Measured properties

Researchers measured PPd3 (Pnma, Z = 4, diffraction) and found that its conventional cell volume is 229.6 Å³.